Formula & Symmetry & Method & Remark & Result & experimental value \\
\hline
monoclinic Sr-Mg-Sn compound SrMg$_2$Sn$_2$ & P2$_1$/m & r2SCAN meta-GGA & - & energy above hull 12 meV/atom; cohesive energy 2.84 eV/atom; states at Fermi level 0.13 per eV per atom; unenhanced Sommerfeld coefficient 1.50 mJ/(mol K²); density 4.43 g/cm³; formation energy with spin-orbit coupling -0.495 eV/atom & - \\
tetragonal Ca-Pt-Cu-Sn compound Ca$_2$PtCu$_3$Sn$_4$ & P$\bar{4}$m2 & r2SCAN meta-GGA & - & energy above hull 62 meV/atom; cohesive energy 3.88 eV/atom; states at Fermi level 0.42 per eV per atom; unenhanced Sommerfeld coefficient 9.8 mJ/(mol K²); density 7.29 g/cm³; formation energy with spin-orbit coupling -0.411 eV/atom & - \\
tetragonal Mg-Pd-Cu compound Mg$_4$Pd$_5$Cu & P4/mmm & r2SCAN meta-GGA & - & energy above hull 8 meV/atom; cohesive energy 3.74 eV/atom; states at Fermi level 0.29 per eV per atom; unenhanced Sommerfeld coefficient 6.9 mJ/(mol K²); density 7.61 g/cm³ & - \\
ZrPtBi & I4/mmm & r2SCAN+rVV10 & - & energy above hull 90 meV/atom; cohesive energy 5.58 eV/atom; states at Fermi level 0.42 per eV per atom; unenhanced Sommerfeld coefficient 2.97 mJ/(mol K²); density 11.45 g/cm³; formation energy with spin-orbit coupling -0.677 eV/atom & - \\
tetragonal strontium nickel rhodium silicide SrNiRhSi$_2$ & I$\bar{4}$m2 & r2SCAN meta-GGA & - & energy above hull 58 meV/atom; cohesive energy 4.97 eV/atom; states at Fermi level 0.65 per eV per atom; unenhanced Sommerfeld coefficient 7.70 mJ/(mol K²); density 5.86 g/cm³ & - \\
orthorhombic Mg-Cu compound Mg$_2$Cu & Fddd & r2SCAN meta-GGA & - & vibrational entropy (50 K) 6.3 J/(mol K); vibrational entropy (100 K) 26.7 J/(mol K); vibrational entropy (200 K) 64.8 J/(mol K); vibrational entropy (298 K) 91.8 J/(mol K); vibrational entropy (600 K) 141.9 J/(mol K); vibrational entropy (1000 K) 179.7 J/(mol K) & standard entropy = 22.05 cal/(mol K) (298 K) \\
tetragonal Ca-Au-Al compound CaAu$_2$Al$_2$ & I4/mmm & r2SCAN meta-GGA & - & energy above hull 0.0 meV/atom; cohesive energy 3.91 eV/atom; states at Fermi level 0.46 per eV per atom; unenhanced Sommerfeld coefficient 5.45 mJ/(mol K²); density 8.00 g/cm³; formation energy with spin-orbit coupling -0.721 eV/atom & - \\
monoclinic Sr$_2$FeGeN & P2$_1$/m & r2SCAN meta-GGA & - & energy above hull 73 meV/atom; cohesive energy 3.98 eV/atom; states at Fermi level 0.17 per eV per atom; unenhanced Sommerfeld coefficient 2.05 mJ/(mol K²); density 4.58 g/cm³ & - \\
NdPt5 & P6/mmm & r2SCAN meta-GGA & 4f levels left out & energy above hull 0.0 meV/atom; states at Fermi level 0.65 per eV per atom; unenhanced Sommerfeld coefficient 9.24 mJ/(mol K²); density 16.83 g/cm³; formation energy with spin-orbit coupling -0.748 eV/atom & formation enthalpy = -330 kJ/mol (powder, direct synthesis calorimetry) \\
orthorhombic Fe-Ga-Sn compound FeGaSn & Fddd & r2SCAN+DMFT at 600 K with a fixed double counting & - & magnetic ions' share of the states at the poorer edge of the gap by DMFT, taken as 0 if there is no gap or a wide band sets it 0.00 %; electronic heat capacity coefficient by DMFT 50.4 mJ/(mol K²) & - \\
orthorhombic Sc-Ru-Zn compound Sc$_3$RuZn$_2$ & Cmmm & r2SCAN meta-GGA & - & energy above hull 1 meV/atom; cohesive energy 4.07 eV/atom; states at Fermi level 0.43 per eV per atom; unenhanced Sommerfeld coefficient 6.00 mJ/(mol K²); density 5.72 g/cm³ & - \\
orthorhombic Sc-Zr-Ir compound Sc$_2$ZrIr & Cmcm & r2SCAN meta-GGA & - & energy above hull 88 meV/atom; cohesive energy 5.80 eV/atom; states at Fermi level 0.89 per eV per atom; unenhanced Sommerfeld coefficient 8.36 mJ/(mol K²); density 7.30 g/cm³; formation energy with spin-orbit coupling -0.581 eV/atom & - \\